{"formula": "NaBaF3 (sodium barium fluoride)", "sg": "Pm-3m", "xc": "DFT (r2SCAN)", "V/N [Å³ per atom]": 14.8}
{"formula": "lithium metagermanate", "sg": "Pna2_1", "measured": "Li2GeO3 (Cmc21): volume = 10.66 Å³/atom (diffraction)", "xc": "DFT (r2SCAN)", "V/N [Å³ per atom]": 10.5}
{"formula": "GaAlS3 (gallium aluminum sulfide)", "sg": "Cc", "xc": "r²SCAN+rVV10", "V/N [Å³ per atom]": 21.4}
{"formula": "Na2BaHgSb2 (sodium barium mercury antimonide)", "sg": "P3m1", "xc": "DFT (r2SCAN)", "V/N [Å³ per atom]": 30.0}
{"formula": "Rb2CuAuCl6 (rubidium copper gold chloride)", "sg": "I4/mmm", "xc": "r²SCAN+rVV10", "V/N [Å³ per atom]": 25.6}
{"formula": "TaRuCo2 intermetallic", "sg": "P4/mmm", "xc": "DFT (PBEsol)", "V/N [Å³ per atom]": 12.5}
{"formula": "Ti2CuGa intermetallic", "sg": "I4/mmm", "xc": "DFT (PBEsol)", "V/N [Å³ per atom]": 14.4}
{"formula": "RbIn4Br5", "sg": "P4", "xc": "r²SCAN+rVV10", "V/N [Å³ per atom]": 31.6}
{"formula": "LiPdPtCu intermetallic", "sg": "P4/nmm", "xc": "DFT (r2SCAN)", "V/N [Å³ per atom]": 13.1}
{"formula": "Ni3CuIn2", "sg": "P-6m2", "xc": "DFT (PBEsol)", "V/N [Å³ per atom]": 15.4}
{"formula": "γ-molybdenum monocarbide", "xc": "DFT (PBE)", "V/N [Å³ per atom]": 10.4}
{"formula": "Ba4Fe4O9 (barium iron oxide)", "sg": "Pmmm", "xc": "r²SCAN+U", "V/N [Å³ per atom]": 15.2}
{"formula": "Sc2(BO3)F3", "sg": "R32", "xc": "hybrid DFT (HSE06)", "V/N [Å³ per atom]": 11.3}
{"formula": "Ag3Ir intermetallic", "sg": "Pm-3m", "xc": "DFT (PBEsol)", "V/N [Å³ per atom]": 15.8}
{"formula": "SnBrF", "sg": "P4/nmm", "xc": "DFT (r2SCAN)", "V/N [Å³ per atom]": 22.1}
{"formula": "ordered Zr0.5Ti0.5O2", "sg": "I-4m2", "xc": "PET-OMAD-S (machine-learned potential)", "V/N [Å³ per atom]": 12.7}